{"compound": "rock-salt SrTe", "system": "P = 0.5 GPa", "method": "DFT (PBEsol)", "hole mass (harmonic mean over directions) [m_e]": 0.326, "shear modulus (Hill average) [GPa]": 22.64, "Young's modulus (Hill average) [GPa]": 56.71, "elastic constant C11 [GPa]": 93.04, "elastic constant C12 [GPa]": 10.80}
{"compound": "Li2ZnCl4", "space_group": "I-42m", "method": "DD-r2SCANH with spin-orbit coupling", "computed band gap [eV]": 8.49}
{"compound": "InBNSb", "space_group": "R3m", "method": "vdW-DF-cx", "density of states within about 0.2 eV of the Fermi level [states/eV per atom]": 0.133}
{"compound": "Ba3Eu2Hg5Sn", "space_group": "P-6m2", "method": "PBE+U", "largest spin moment on one atom [μB]": 6.790}
{"compound": "wurtzite LiBr", "experimental value": "LiBr (Fm-3m): optical gap = 7.2 eV (lowest absorption peak)", "method": "hybrid DFT (HSE06)", "computed band gap [eV]": 6.22}
{"compound": "In2AlSb3", "space_group": "P3m1", "system": "(11-20) surface, thickness t = 9.1 Å", "method": "DFT (PBE)", "remark": "doubtful: it includes the strain energy of another functional's geometry", "surface energy [J/m²]": 0.39}
{"compound": "Pt3Cu", "space_group": "P-6m2", "system": "same cell size and shape as Ru3Cu", "method": "DFT (PBE)", "density of states within about 0.2 eV of the Fermi level [states/eV per atom]": 1.210, "mean Fermi velocity [10⁵ m/s]": 3.809}
{"compound": "AcMg2", "space_group": "P6_3/mmc", "method": "isotropic Eliashberg theory in PBEsol", "superconducting temperature by isotropic Eliashberg theory [K]": 4.1}
{"compound": "Ca2ThTe4", "space_group": "Cmmm", "method": "DFT (r2SCAN)", "Fröhlich coupling α of the holes": 2.09, "binding of the holes' large polaron [meV]": 48.5, "electronic permittivity behind the polarons": 6.18, "static permittivity behind the polarons": 12.3, "mean energy of the longitudinal polar phonons [meV]": 23}
{"compound": "Zn2FeO3", "space_group": "I-4m2", "method": "r2SCAN+U", "density [g/cm³]": 5.40, "energy above competing phases [meV/atom]": 36}
{"compound": "Ba4ScWReO12", "space_group": "R3m", "method": "DFT (r2SCAN)", "volume [Å³ per atom]": 14.1}
{"compound": "beta-LiAl", "space_group": "Fd-3m", "system": "-3% strain applied along the [111] axis", "experimental value": "unstrained LiAl (NaTl type, Fd-3m): band gap = 0 eV (metallic, no gap)", "method": "DFT (PBEsol)", "computed band gap [eV]": 0.00}
{"compound": "TlInThF6", "space_group": "P-6", "method": "hybrid DFT (HSE06)", "computed least direct gap [eV]": 3.44, "density [g/cm³]": 6.86, "energy above competing phases [meV/atom]": 60}
{"compound": "Ta2NbO3", "space_group": "P4/mmm", "method": "DFT (r2SCAN)", "formation energy [eV per atom]": -2.18}
{"compound": "KPd5Pb3", "space_group": "P4/mmm", "method": "DFT (r2SCAN)", "formation energy [eV per atom]": -0.23}
{"compound": "Y3Sb5O12", "space_group": "I-43m", "method": "DFT (r2SCAN)", "magnetic moment [μB per atom]": 0.00}